We ran r2SCAN meta-GGA on NpPt2Ge2 (space group Fmmm) and found that its largest local moment is 3.72 Bohr magnetons, its volume magnetization μ0M is 0.00 T, its abs(P(EF)) is 0.0 % and its energetic preference for ferromagnetism over the lowest-lying alternative ordering is -64 meV per magnetic atom.
When MoTaW2 (space group P4mm) is calculated with GGA-PBEsol, the lowest Γ-point phonon frequency excluding acoustic modes (imaginary reported as negative) is 120.7 cm^-1, the ab-plane electron-phonon resistivity at 300 K is 3.982 uOhm cm, the c-axis resistivity due to electron-phonon scattering at 300 K is 3.925 uOhm cm, the dimensionless electron–phonon coupling λel-ph is 0.201 and the mean free path of electrons at 300 K is 23.13 nm.
We ran GGA-PBE on ordered NaTa0.5Nb0.5O3 (space group R3) (uniaxially strained by +1.5% along [0001], zero transverse strain) (remark: doubtful) and found that its minimum distance from Na to its nearest neighbors is 2.477 Å.
When PdAg4AlO2 (space group P-3m1) is calculated with r2SCAN meta-GGA, the mean atomic volume is 14 A^3/atom.
We ran MACE-MPA-0 (machine-learned potential) on Sn2GeSiO8 (space group Pmmm) and found that its lowest Γ-point phonon frequency excluding acoustic modes (imaginary reported as negative) is 30.22 cm^-1.
When AgBaTeF (space group P4/nmm) is calculated with HSE06 hybrid DFT, the computed band gap is 2.5 eV.
When zinc-blende BeSe (space group F-43m) is calculated with GGA-PBEsol, the density is 4.323 g/cc, the mean NN distance is 2.222 Å, the unit cell dimension a is 5.132 Å and the avg. NN distance at the Be site (4 neighbors) is 2.222 Å. When BeSe (F-43m) is measured, the density is 4.32 g/cm³ and a = 5.1 Å (zincblende (B3)).
We ran PET-OMAD-S (machine-learned potential) on 1T-platinum ditelluride and found that its mean atomic volume is 24 A^3/atom. In the lab, PtTe2 (P-3m1) shows a volume of 24.43 Å³/atom (diffraction).